Formula & Space group & Method & Remark & Result & expt. \\
\hline
Mg$_{2}$Pt$_{5}$B (magnesium platinum boride) & #107 & r2SCAN & metallic, and in good metals electrons carry most of the heat & κ$_{e}$ (Wiedemann–Franz, 300 K) 51 W m⁻¹ K⁻¹; K/μ 2.39; speed of longitudinal sound waves 4.15 km s⁻¹; transverse sound velocity 2.15 km s⁻¹; Debye velocity 2.41 km s⁻¹; θ$_{D}$ 286 K; minimum phonon thermal conductivity 0.75 W m⁻¹ K⁻¹ & - \\
Ni$_{6}$Zn$_{2}$C (nickel zinc carbide) & #225 & r2SCAN & metallic, and in good metals electrons carry most of the heat & κ$_{e}$ (Wiedemann–Franz, 300 K) 52 W m⁻¹ K⁻¹; K/μ 2.48; speed of longitudinal sound waves 6.04 km s⁻¹; transverse sound velocity 3.09 km s⁻¹; Debye velocity 3.46 km s⁻¹; θ$_{D}$ 471 K; minimum phonon thermal conductivity 1.4 W m⁻¹ K⁻¹ & - \\
Ti$_{4}$TaC$_{5}$ (titanium tantalum carbide) & #87 & r2SCAN & metallic, and in good metals electrons carry most of the heat & κ$_{e}$ (Wiedemann–Franz, 300 K) 53 W m⁻¹ K⁻¹; K/μ 1.32; speed of longitudinal sound waves 8.99 km s⁻¹; transverse sound velocity 5.52 km s⁻¹; Debye velocity 6.09 km s⁻¹; θ$_{D}$ 832 K; minimum phonon thermal conductivity 2.3 W m⁻¹ K⁻¹ & - \\
Ta-Nb-W compound Ta$_{4}$NbW & #123 & r2SCAN & metallic, and in good metals electrons carry most of the heat & κ$_{e}$ (Wiedemann–Franz, 300 K) 46 W m⁻¹ K⁻¹; K/μ 3.38; speed of longitudinal sound waves 4.34 km s⁻¹; transverse sound velocity 2.00 km s⁻¹; Debye velocity 2.25 km s⁻¹; θ$_{D}$ 258 K; minimum phonon thermal conductivity 0.69 W m⁻¹ K⁻¹ & - \\
SrPtSi (strontium platinum silicide) & #198 & r2SCAN & metallic, and in good metals electrons carry most of the heat & κ$_{e}$ (Wiedemann–Franz, 300 K) 32 W m⁻¹ K⁻¹; K/μ 2.92; speed of longitudinal sound waves 4.13 km s⁻¹; transverse sound velocity 2.00 km s⁻¹; Debye velocity 2.25 km s⁻¹; θ$_{D}$ 235 K; minimum phonon thermal conductivity 0.56 W m⁻¹ K⁻¹ & - \\
Ru-Rh-Al compound RuRh$_{4}$Al$_{5}$ & #123 & r2SCAN & metallic, and in good metals electrons carry most of the heat & κ$_{e}$ (Wiedemann–Franz, 300 K) 140 W m⁻¹ K⁻¹; K/μ 1.75; speed of longitudinal sound waves 6.84 km s⁻¹; transverse sound velocity 3.89 km s⁻¹; Debye velocity 4.33 km s⁻¹; θ$_{D}$ 545 K; minimum phonon thermal conductivity 1.5 W m⁻¹ K⁻¹ & - \\
Hf-Rh-Ir-Zn compound HfRhIrZn & #216 & r2SCAN & metallic, and in good metals electrons carry most of the heat & κ$_{e}$ (Wiedemann–Franz, 300 K) 71 W m⁻¹ K⁻¹; K/μ 2.40; speed of longitudinal sound waves 4.78 km s⁻¹; transverse sound velocity 2.47 km s⁻¹; Debye velocity 2.77 km s⁻¹; θ$_{D}$ 332 K; minimum phonon thermal conductivity 0.88 W m⁻¹ K⁻¹ & - \\
ScCo$_{2}$SiB & #107 & r2SCAN & metallic, and in good metals electrons carry most of the heat & κ$_{e}$ (Wiedemann–Franz, 300 K) 72 W m⁻¹ K⁻¹; K/μ 1.51; speed of longitudinal sound waves 7.88 km s⁻¹; transverse sound velocity 4.67 km s⁻¹; Debye velocity 5.18 km s⁻¹; θ$_{D}$ 681 K; minimum phonon thermal conductivity 1.9 W m⁻¹ K⁻¹ & - \\
Ru-Cu-Zn compound RuCuZn$_{2}$ & #123 & r2SCAN & metallic, and in good metals electrons carry most of the heat & κ$_{e}$ (Wiedemann–Franz, 300 K) 88 W m⁻¹ K⁻¹; K/μ 2.23; speed of longitudinal sound waves 5.41 km s⁻¹; transverse sound velocity 2.87 km s⁻¹; Debye velocity 3.20 km s⁻¹; θ$_{D}$ 407 K; minimum phonon thermal conductivity 1.1 W m⁻¹ K⁻¹ & - \\
Au-In-Ga compound Au$_{2}$InGa$_{2}$ & #194 & r2SCAN & metallic, and in good metals electrons carry most of the heat & κ$_{e}$ (Wiedemann–Franz, 300 K) 61 W m⁻¹ K⁻¹; K/μ 3.92; speed of longitudinal sound waves 3.37 km s⁻¹; transverse sound velocity 1.47 km s⁻¹; Debye velocity 1.66 km s⁻¹; θ$_{D}$ 182 K; minimum phonon thermal conductivity 0.47 W m⁻¹ K⁻¹ & - \\
YHfPd4Al2 & P-6m2 & r2SCAN & metallic, and in good metals electrons carry most of the heat & κ$_{e}$ (Wiedemann–Franz, 300 K) 35 W m⁻¹ K⁻¹; K/μ 2.99; speed of longitudinal sound waves 4.70 km s⁻¹; transverse sound velocity 2.26 km s⁻¹; Debye velocity 2.54 km s⁻¹; θ$_{D}$ 290 K; minimum phonon thermal conductivity 0.75 W m⁻¹ K⁻¹ & - \\
Au-Sn compound Au$_{2}$Sn & #139 & r2SCAN & metallic, and in good metals electrons carry most of the heat & κ$_{e}$ at 300 K (Wiedemann–Franz, PBEsol) 62 W m⁻¹ K⁻¹; K/μ 4.68; speed of longitudinal sound waves 2.95 km s⁻¹; transverse sound velocity 1.20 km s⁻¹; Debye velocity 1.36 km s⁻¹; θ$_{D}$ 149 K; minimum phonon thermal conductivity 0.40 W m⁻¹ K⁻¹ & - \\
Zr-Zn-In compound ZrZn$_{2}$In & #123 & r2SCAN & metallic, and in good metals electrons carry most of the heat & κ$_{e}$ (Wiedemann–Franz, 300 K) 50 W m⁻¹ K⁻¹; K/μ 1.56; speed of longitudinal sound waves 4.94 km s⁻¹; transverse sound velocity 2.90 km s⁻¹; Debye velocity 3.22 km s⁻¹; θ$_{D}$ 365 K; minimum phonon thermal conductivity 0.87 W m⁻¹ K⁻¹ & - \\
ReB2-type ruthenium diboride & #194 & r2SCAN & metallic, and in good metals electrons carry most of the heat & κ$_{e}$ (Wiedemann–Franz, 300 K) 21 W m⁻¹ K⁻¹; K/μ 1.64; speed of longitudinal sound waves 8.60 km s⁻¹; transverse sound velocity 4.99 km s⁻¹; Debye velocity 5.54 km s⁻¹; θ$_{D}$ 797 K; minimum phonon thermal conductivity 2.4 W m⁻¹ K⁻¹ & RuB2 (orthorhombic layered, puckered boron honeycomb, Pmmn): Debye temperature = 720 K (calorimetric, low-temperature heat capacity) \\
CaPdAlSi$_{2}$ (calcium palladium aluminum silicide) & #119 & r2SCAN & metallic, and in good metals electrons carry most of the heat & κ$_{e}$ (Wiedemann–Franz, 300 K) 51 W m⁻¹ K⁻¹; K/μ 1.80; speed of longitudinal sound waves 6.38 km s⁻¹; transverse sound velocity 3.60 km s⁻¹; Debye velocity 4.01 km s⁻¹; θ$_{D}$ 459 K; minimum phonon thermal conductivity 1.1 W m⁻¹ K⁻¹ & - \\
SrNiAl4 & Pmma & r2SCAN & metallic, and in good metals electrons carry most of the heat & κ$_{e}$ at 300 K (Wiedemann–Franz, PBEsol) 27 W m⁻¹ K⁻¹; K/μ 1.18; speed of longitudinal sound waves 5.82 km s⁻¹; transverse sound velocity 3.67 km s⁻¹; Debye velocity 4.04 km s⁻¹; θ$_{D}$ 450 K; minimum phonon thermal conductivity 1.0 W m⁻¹ K⁻¹ & - \\
Au3In & Pmmn & r2SCAN & metallic, and in good metals electrons carry most of the heat & κ$_{e}$ at 300 K (Wiedemann–Franz, PBEsol) 80 W m⁻¹ K⁻¹; K/μ 6.78; speed of longitudinal sound waves 3.07 km s⁻¹; transverse sound velocity 1.08 km s⁻¹; Debye velocity 1.22 km s⁻¹; θ$_{D}$ 138 K; minimum phonon thermal conductivity 0.42 W m⁻¹ K⁻¹ & - \\
Ni-Pd-Cu-Ga compound NiPdCuGa & #119 & r2SCAN & metallic, and in good metals electrons carry most of the heat & κ$_{e}$ (Wiedemann–Franz, 300 K) 170 W m⁻¹ K⁻¹; K/μ 2.99; speed of longitudinal sound waves 5.15 km s⁻¹; transverse sound velocity 2.48 km s⁻¹; Debye velocity 2.78 km s⁻¹; θ$_{D}$ 357 K; minimum phonon thermal conductivity 1.0 W m⁻¹ K⁻¹ & - \\
Ru$_{2}$MnGe (ruthenium manganese germanide) & #225 & r2SCAN & metallic, and in good metals electrons carry most of the heat & κ$_{e}$ at 300 K (Wiedemann–Franz, PBEsol) 18 W m⁻¹ K⁻¹; K/μ 1.86; speed of longitudinal sound waves 6.29 km s⁻¹; transverse sound velocity 3.52 km s⁻¹; Debye velocity 3.92 km s⁻¹; θ$_{D}$ 492 K; minimum phonon thermal conductivity 1.3 W m⁻¹ K⁻¹ & - \\
Y4Mg3In & R-3m & r2SCAN & metallic, and in good metals electrons carry most of the heat & κ$_{e}$ (Wiedemann–Franz, 300 K) 15 W m⁻¹ K⁻¹; K/μ 1.61; speed of longitudinal sound waves 4.66 km s⁻¹; transverse sound velocity 2.72 km s⁻¹; Debye velocity 3.01 km s⁻¹; θ$_{D}$ 298 K; minimum phonon thermal conductivity 0.62 W m⁻¹ K⁻¹ & - \\
Ca3Ni7B2 & R-3m & r2SCAN & metallic, and in good metals electrons carry most of the heat & κ$_{e}$ (Wiedemann–Franz, 300 K) 31 W m⁻¹ K⁻¹; K/μ 1.92; speed of longitudinal sound waves 5.78 km s⁻¹; transverse sound velocity 3.20 km s⁻¹; Debye velocity 3.57 km s⁻¹; θ$_{D}$ 449 K; minimum phonon thermal conductivity 1.2 W m⁻¹ K⁻¹ & - \\
Ba-Au-Ga compound BaAuGa & #198 & r2SCAN & metallic, and in good metals electrons carry most of the heat & κ$_{e}$ (Wiedemann–Franz, 300 K) 12 W m⁻¹ K⁻¹; K/μ 3.03; speed of longitudinal sound waves 3.07 km s⁻¹; transverse sound velocity 1.47 km s⁻¹; Debye velocity 1.65 km s⁻¹; θ$_{D}$ 162 K; minimum phonon thermal conductivity 0.36 W m⁻¹ K⁻¹ & - \\
Ta$_{4}$C$_{3}$ (tantalum carbide) & #160 & r2SCAN & metallic, and in good metals electrons carry most of the heat & κ$_{e}$ (Wiedemann–Franz, 300 K) 11 W m⁻¹ K⁻¹; K/μ 1.72; speed of longitudinal sound waves 6.02 km s⁻¹; transverse sound velocity 3.45 km s⁻¹; Debye velocity 3.83 km s⁻¹; θ$_{D}$ 494 K; minimum phonon thermal conductivity 1.3 W m⁻¹ K⁻¹ & - \\
LuGa3 & Pm-3m & r2SCAN & metallic, and in good metals electrons carry most of the heat & κ$_{e}$ (Wiedemann–Franz, 300 K) 58 W m⁻¹ K⁻¹; K/μ 1.91; speed of longitudinal sound waves 3.85 km s⁻¹; transverse sound velocity 2.14 km s⁻¹; Debye velocity 2.38 km s⁻¹; θ$_{D}$ 270 K; minimum phonon thermal conductivity 0.66 W m⁻¹ K⁻¹ & Debye temperature = 187 K (single crystal, Grüneisen-Bloch fit to resistivity) \\